Q: What does r2SCAN+D3(BJ) give for triclinic C5H4N2O3Se2 [#2]?
A: The density is 2.656 g/cm³, the mean distance to the nearest neighbour is 1.249 Å, the lattice constant a is 5.900 Å, the lattice constant b is 7.464 Å, the lattice constant c is 9.273 Å and the mean distance from the Se site to its 2 nearest neighbours is 1.902 Å.

Task: estimate the HSE06 hybrid DFT result for a neutral Ta-on-W antisite in Ta2V3W [R-3m] (24-atom cell, from the pure elements) (remark: doubtful: it includes the strain energy of another functional's geometry).
Answer: formation energy 0.77 eV

Q: What does HSE06 with spin–orbit coupling give for conduction-band electrons in rhombohedral CaTi(BO3)2 [#148] (remark: The electrons are so heavy that they may hop rather than move in bands, which the calculation assumes)?
A: The Seebeck coefficient at 300 K (doping 1e+18 per cm³) is -792 μV/K, the Seebeck coefficient at 300 K (doping 1e+19 per cm³) is -594 μV/K, the Seebeck coefficient at 300 K (doping 1e+20 per cm³) is -396 μV/K and the Seebeck coefficient at 300 K (doping 1e+21 per cm³) is -206 μV/K.

Q: What does r2SCAN+U give for triclinic Co7(HPO4)4(PO4)2 [#2]?
A: The electrons per atom (filled shells, Co 3d) is 7.2, the band centre from the valence band top (filled shells, Co 3d) is -2.56 eV, the electrons per atom (filled shells, H 1s) is 0.4, the band centre from the valence band top (filled shells, H 1s) is -8.64 eV, the electrons per atom (filled shells, P 3p) is 1.1 and the band centre from the valence band top (filled shells, P 3p) is -6.16 eV.

As measured, SO2 (Aea2) has a refractive index of 1.48 (film, at 670 nm, 85 K, two-angle laser interferometry).
Q: What does B1WC give for orthorhombic sulphur dioxide [#41] (under uniaxial strain of +1.6% in the [100] direction, other dimensions fixed)?
A: The onset of strong absorption (10 per μm) is 5.210 eV, the reflectance at 589 nm is 6.098 %, the refractive index at 589 nm is 1.656, the extinction coefficient at 589 nm is 0.000, the refractive index at 193 nm is 2.220 and the extinction coefficient at 193 nm is 0.521.

Q: What does r2SCAN+rVV10 with HSE06 band edges give for F on S's site in β-GeS2 [P21/c] (site 4e at 0.22 0.04 0.38, in the growth that favours it most) (remark: further charges may be stable)?
A: The formation energy with Fermi level in mid gap is 1.21 eV.

Task: estimate the r2SCAN meta-GGA result for orthorhombic PdRhVS4 [#74].
Answer: resistivity times mean free path along worst axis 28.1 ×10⁻¹⁶ Ω m² and spin polarisation of current -3 %

Task: estimate the r2SCAN+rVV10 result for Ti3AlC(100) [Pm-3m] on Si3N4(10-10) [P6_3/m].
Answer: shortest distance across 1.84 Å and interface dipole -0.59 eV

Q: What does r2SCAN meta-GGA give for Sr2Pt3ZnSi4 [P-4m2]?
A: The bulk modulus is 117 GPa.

Q: What does r2SCAN+U give for cubic CuRuO3 [#204]?
A: The permittivity at 633 nm (ε1) is 5.4 and the permittivity at 633 nm (ε2) is 5.8.

Task: estimate the r2SCAN meta-GGA result for orthorhombic LaPdZn2 [#63].
Answer: quadrupole coupling size (Pd) 276 MHz, highest NQR line (Pd) 82.5 MHz, field gradient Vzz (Zn) -1.64 ×10²¹ V/m², field gradient's asymmetry (Zn) 0.74, quadrupole coupling size (Zn) 4.83 MHz and highest NQR line (Zn) 1.33 MHz

Task: estimate the r2SCAN meta-GGA result for rhombohedral Sr3MgPdO6 [#167].
Answer: static dielectric constant 12.1

Task: estimate the r2SCAN meta-GGA result for cubic TiCo3H [#221].
Answer: interband ε2 (0.5 eV) 13, interband ε2 (0.75 eV) 8.6, interband ε2 (1 eV) 13, interband ε2 (1.25 eV) 20, interband ε2 (1.5 eV) 27 and interband ε2 (2 eV) 53

Task: estimate the r2SCAN+rVV10 with HSE06 band edges result for the BaZrO3(100) [Pm-3m]/NaBr(100) [Fm-3m] heterojunction.
Answer: valence offset (film less substrate) -0.890 eV and conduction offset (film less substrate) -1.55 eV

Q: What does vdW-DF-C09 give for trigonal Ni3Pd2Cu [#164] (at p = 3 GPa)?
A: The volume is 12.0 Å³/atom.

Q: What does r2SCAN meta-GGA give for orthorhombic Y3Ge5?
A: The density is 6.08 g/cm³, the energy above competing phases is 0 meV/atom, the cohesive energy is 4.75 eV/atom and the states at Fermi level is 0.353 per eV per atom.

Q: What does HSE06 hybrid DFT give for hexagonal Na3Tl3Ga2N6 [#174] (keeping the Na3In3Ga2N6 lattice)?
A: The theoretical band gap is 0.00 eV.

Q: What does DFT (PBEsol) give for monoclinic Rh2TiIn [#12]?
A: The volume is 15.3 Å³/atom.

Task: estimate the r2SCAN+U result for tetragonal GaSnMoO6 [#102] (evaluated at temperature T = 300 K).
Answer: median free path (heat carriers) 51 nm, median speed (heat carriers) 3.8 km/s and median lifetime (heat carriers) 10 ps

Task: estimate the r2SCAN+rVV10 result for a self-localized electron in orthorhombic ScInTe3 [#36] (remark: no self-trapped carrier was found).
Answer: trapping energy 0.00 eV

Q: What does HSE06 hybrid DFT give for monoclinic VClF [#12]?
A: The sizes of the largest moments within atomic spheres (V) is 2.23 μB.

Task: estimate the r2SCAN+rVV10 result for C15H14N2O4 [C2/c].
Answer: theoretical least direct gap 3.47 eV

Q: What does HSE06 hybrid DFT give for p-type carriers in monoclinic Zn4V2O9 [#4]?
A: The Seebeck coefficient at 300 K (doping 1e+18 per cm³) is 679 μV/K, the Seebeck coefficient at 300 K (doping 1e+19 per cm³) is 481 μV/K, the Seebeck coefficient at 300 K (doping 1e+20 per cm³) is 284 μV/K and the Seebeck coefficient at 300 K (doping 1e+21 per cm³) is 100 μV/K.

Task: estimate the r2SCAN+U result for tetragonal RbK2Mn2F7 [#139].
Answer: mean spins with what they induce (Mn) 5 μB